Computed values

When K5PtO2Te (P4/mmm) is calculated with HSE, the calculated minimum vertical gap between the valence and conduction bands is 1.72 eV.
When LaFeGeH (P4/nmm) is calculated with HSE, the calculated minimum vertical gap between the valence and conduction bands is 0.34 eV.
We ran r2SCAN+U on Sr2MgMoO6 (I4/m) and found that its calculated minimum vertical gap between the valence and conduction bands is 2.65 eV. In experiments on it, the band gap is 2.7 eV (powder, diffuse reflectance).
We ran HSE on Sc2BC2F (Pnma) and found that its calculated minimum vertical gap between the valence and conduction bands is 1.19 eV.
When NaAlTe2 (I4/mcm) is calculated with HSE, the calculated minimum vertical gap between the valence and conduction bands is 2.06 eV and the calculated band gap in the presence of spin-orbit coupling is 1.96 eV.
When wurtzite beryllium selenide is calculated with GW (G0W0 from r2SCAN), the calculated minimum vertical gap between the valence and conduction bands is 5.71 eV, the quasiparticle residue at the top of the valence band is 0.81, the Z_CBM is 0.83, the calculated band gap in the presence of spin-orbit coupling is 4.70 eV and the calculated minimum direct band gap with spin-orbit coupling is 5.57 eV. In experiments on BeSe (F-43m), the band gap is 4.0 eV. In experiments on BeSe (zincblende, F-43m), the smallest direct gap is 5.5 eV (direct gap at zone centre).
When NaAgMgBr4 (Imma) is calculated with HSE, the calculated minimum vertical gap between the valence and conduction bands is 3.90 eV and the calculated band gap in the presence of spin-orbit coupling is 3.84 eV.
When NaAgF4 (I4/mcm) is calculated with r2SCANh, the calculated minimum vertical gap between the valence and conduction bands is 3.03 eV, the density is 4.37 g/cm^3 and the E_compound − E_competing phases is -94 meV per atom. As measured, it has a density of 4.23 g/cm³ (KBrF4 type, powder, X-ray density).
We ran HSE on Ba2BiMnS5 (Cmc21) and found that its calculated minimum vertical gap between the valence and conduction bands is 0.79 eV and its calculated band gap in the presence of spin-orbit coupling is 0.62 eV.
We ran r2SCAN+rVV10 on C10H18N4O4S3 (P-1) and found that its calculated minimum vertical gap between the valence and conduction bands is 4.03 eV.
We ran r2SCAN+rVV10 on C13H15N3O2 (P-1) and found that its calculated minimum vertical gap between the valence and conduction bands is 2.56 eV.
When Na2SrV3O9 (P21/c) is calculated with HSE, the calculated minimum vertical gap between the valence and conduction bands is 3.49 eV.
When forsterite (magnesium orthosilicate) is calculated with GW (G0W0 from r2SCAN), the calculated minimum vertical gap between the valence and conduction bands is 8.39 eV, the quasiparticle residue at the top of the valence band is 0.81 and the Z_CBM is 0.87. In the lab, it shows an optical gap of 7.5 eV (forsterite, single crystal, onset of absorption, possibly excitonic, band gap may be higher, optical transmission).
We ran HSE on AuScOSe (P2221) and found that its calculated minimum vertical gap between the valence and conduction bands is 2.21 eV, its calculated band gap in the presence of spin-orbit coupling is 2.12 eV and its calculated minimum direct band gap with spin-orbit coupling is 2.14 eV.
When K6AuBr5 (C2/m) is calculated with r2SCAN+rVV10, the calculated minimum vertical gap between the valence and conduction bands is 4.36 eV and the calculated band gap in the presence of spin-orbit coupling is 4.20 eV.
When silver tetracyanoborate (P-43m) is calculated with GW (G0W0 from r2SCAN), the calculated minimum vertical gap between the valence and conduction bands is 7.54 eV, the quasiparticle residue at the top of the valence band is 0.76, the calculated band gap in the presence of spin-orbit coupling is 7.32 eV and the calculated minimum direct band gap with spin-orbit coupling is 7.38 eV.
When cerium diphosphide (Cc) is calculated with HSE, the calculated minimum vertical gap between the valence and conduction bands is 1.27 eV.
When Sr2CrSbO6 (C2/m) is calculated with HSE, the calculated minimum vertical gap between the valence and conduction bands is 3.41 eV and the calculated band gap in the presence of spin-orbit coupling is 3.40 eV.
We ran HSE on monoclinic LaBiOS2 and found that its calculated minimum vertical gap between the valence and conduction bands is 1.25 eV. As measured, LaBiOS2 (tetragonal layered, CeOBiS2 type, P4/nmm) has a band gap of 1.0 eV (powder, diffuse reflectance).
We ran HSE on Tb3H5Se2 (P63/mmc) (remark: 4f levels left out) and found that its calculated minimum vertical gap between the valence and conduction bands is 2.22 eV and its calculated band gap in the presence of spin-orbit coupling is 1.67 eV.
We ran HSE on Sm4O4Se3 (Amm2) (remark: 4f levels left out) and found that its calculated minimum vertical gap between the valence and conduction bands is 2.16 eV. When Sm4O4Se3 (Amm2) is measured, the optical gap is 1.9 eV (roughly, at an unstated temperature, by diffuse reflectance).
When C18H24O2 (P-1) is calculated with HSE, the calculated minimum vertical gap between the valence and conduction bands is 3.67 eV and the calculated band gap in the presence of spin-orbit coupling is 3.63 eV.
When Rb2GeVF6 (Fm-3m) is calculated with HSE, the calculated minimum vertical gap between the valence and conduction bands is 3.61 eV.
We ran HSE on C14H17N3 (P-1) and found that its calculated minimum vertical gap between the valence and conduction bands is 3.48 eV and its calculated band gap in the presence of spin-orbit coupling is 3.48 eV.
When Ca2Co2B2P4O16(OH)2·4H2O (P-1) is calculated with HSE, the calculated minimum vertical gap between the valence and conduction bands is 5.02 eV.
When NaLiNbBr6 (P-31c) is calculated with HSE, the calculated minimum vertical gap between the valence and conduction bands is 1.28 eV.
We ran HSE on Ag2CuBrCl3 (R-3m) and found that its calculated minimum vertical gap between the valence and conduction bands is 0.38 eV.
We ran HSE on sulvanite-type copper tantalum selenide and found that its calculated minimum vertical gap between the valence and conduction bands is 3.10 eV, its calculated band gap in the presence of spin-orbit coupling is 2.49 eV, its density is 6.00 g/cm^3 and its E_compound − E_competing phases is -127 meV per atom. In experiments on Cu3TaSe4 (P-43m), the optical gap is 2.35 eV (at an unstated temperature, by optical absorption).
When MgInGaSe4 (I-4) is calculated with HSE, the calculated minimum vertical gap between the valence and conduction bands is 2.52 eV, the calculated band gap in the presence of spin-orbit coupling is 2.38 eV and the calculated minimum direct band gap with spin-orbit coupling is 2.38 eV.
When C14H18Cl2N2Pd (P-1) is calculated with r2SCAN+rVV10, the calculated minimum vertical gap between the valence and conduction bands is 2.75 eV.
We ran r²SCAN on (NO2)2Zr4(NO3)(PO4)2F11 (P1) and found that its calculated minimum vertical gap between the valence and conduction bands is 2.64 eV.
When ScPaSe4 (R-3m) is calculated with r2SCANh, the calculated minimum vertical gap between the valence and conduction bands is 1.39 eV, the calculated band gap in the presence of spin-orbit coupling is 1.13 eV, the density is 6.61 g/cm^3 and the E_compound − E_competing phases is 184 meV per atom.